{"formula": "Br2O2Pb2Sr", "sg": "C2/m, #12", "xc": "r2SCAN+rVV10", "V/N [A^3/atom]": 25.3}
{"formula": "Cu7La8O19", "sg": "P-1, #2", "xc": "r2SCAN+U", "V/N [A^3/atom]": 13.1}
{"formula": "CoGaSr", "sg": "P4/nmm, #129", "xc": "HISS", "V/N [A^3/atom]": 23.3}
{"formula": "HfNV2", "sg": "P4/nmm, #129", "xc": "HSE06", "V/N [A^3/atom]": 12.6}
{"formula": "AuCu6Sn", "sg": "P-6m2, #187", "xc": "PBEsol", "V/N [A^3/atom]": 13.3}
{"formula": "inverse Heusler Fe2CoSi", "sg": "F-43m", "xc": "r2SCAN+rVV10", "V/N [A^3/atom]": 10.7}
{"formula": "MnO4Sn", "sg": "I41md, #109", "xc": "r2SCAN+U", "V/N [A^3/atom]": 10.7}
{"formula": "K2Al2As2O7", "sg": "P-3m1", "xc": "r2SCAN", "V/N [A^3/atom]": 16.3}
{"formula": "FrTcO4", "sg": "I41/amd", "xc": "r2SCAN", "V/N [A^3/atom]": 22.0}
{"formula": "IrNiSi2", "sg": "Pmc21, #26", "xc": "MACE-MPA-0 (machine-learned potential)", "V/N [A^3/atom]": 13.3}
{"formula": "NiNb2S4TeSe", "sg": "P-1", "xc": "r2SCAN+D3(BJ)", "V/N [A^3/atom]": 20.5}
{"formula": "cubic Na2S", "xc": "r2SCAN", "V/N [A^3/atom]": 22.8, "experiment": "volume = 23.39 Å³/atom (diffraction)"}
{"formula": "BaRhZn2", "sg": "R-3m, #166", "xc": "r2SCAN+SOC", "V/N [A^3/atom]": 23.5}
{"formula": "Cd3HgS4", "sg": "Pmm2", "xc": "HSE06", "V/N [A^3/atom]": 25.7}
{"formula": "Nb3Cr5", "sg": "Im-3m", "xc": "PBEsol", "V/N [A^3/atom]": 13.6}
{"formula": "spinel Co3Se4", "sg": "Fd-3m, #227", "xc": "r2SCAN", "V/N [A^3/atom]": 17.8, "experiment": "Co3Se4 (C2/m): volume = 16.40 Å³/atom (diffraction)"}